Measured properties

## Ni3Sb4O6F6 (I-43m, 38 atoms per cell, 293 K, diffraction)
Experimental results
conventional cell volume: 527 Å³

## YMnO3 (Pnma, Z = 4, experimental value quoted from Alonso et al.)
Experimental results
conventional cell volume: 224 Å³

## Ba3GdRu2O9 (6H-perovskite, hexagonal, P63/mmc, Z = 2, 300 K, powder XRD)
Experimental results
conventional cell volume: 440 Å³

## Hg3S2F2 (cubic, I213, 28 atoms per cell)
Experimental results
conventional cell volume: 539 Å³

## ZrP (NaCl type, Fm-3m, 8 atoms per cell)
Experimental results
conventional cell volume: 146 Å³

## UOTe (PbFCl type, P4/nmm, Z = 2)
Experimental results
conventional cell volume: 120 Å³

## AlFe (CsCl type, Pm-3m, 2 atoms per cell)
Experimental results
conventional cell volume: 24 Å³

## Cs4Fe3F10 (Cmce, 68 atoms per cell, diffraction)
Experimental results
conventional cell volume: 1300 Å³

## HfTe3O8 (Ia-3, Z = 8, diffraction)
Experimental results
conventional cell volume: 1440 Å³

## YbNi5 (D2d, P6/mmm, 6 atoms per cell)
Experimental results
conventional cell volume: 80 Å³

## Cu2ZnSnS4 (tetragonal, I-4, Z = 2)
Experimental results
conventional cell volume: 320 Å³

## NdTe2 (Cu2Sb type, P4/nmm, 6 atoms per cell)
Experimental results
conventional cell volume: 174 Å³

## NbPO5 (Pna21, 28 atoms per cell, diffraction)
Experimental results
conventional cell volume: 396 Å³

## Ba2MnGe2O7 (tetragonal, P-421m, Z = 2, ceramic)
Experimental results
conventional cell volume: 401 Å³

## TlClO3 (G0_7, R3m, hexagonal axes, 15 atoms per cell)
Experimental results
conventional cell volume: 259 Å³

## LuCoGa5 (HoCoGa5 type, P4/mmm, 7 atoms per cell)
Experimental results
conventional cell volume: 115 Å³

## UB2 (AlB2 type, P6/mmm, 3 atoms per cell)
Experimental results
conventional cell volume: 34 Å³

## KHCS2O4F2 (P21/c, Z = 4, 294 K, diffraction)
Experimental results
conventional cell volume: 634 Å³

## Rb (Im-3m, 2 atoms per cell, 90 K, diffraction)
Experimental results
conventional cell volume: 177 Å³

## Er3Fe5O12 (garnet, Ia-3d, Z = 8, X-ray diffraction)
Experimental results
conventional cell volume: 1870 Å³

## C10H9 (P-1, Z = 4, 292 K, diffraction)
Experimental results
conventional cell volume: 725 Å³

## TaPtSi (Pnma, Z = 4, powder XRD)
Experimental results
conventional cell volume: 180 Å³

## ScRu4B4 (LuRu4B4 type, I41/acd, 72 atoms per cell)
Experimental results
conventional cell volume: 804 Å³

## YbAu2Si2 (ThCr2Si2 type, I4/mmm, Z = 2, X-ray powder diffraction)
Experimental results
conventional cell volume: 185 Å³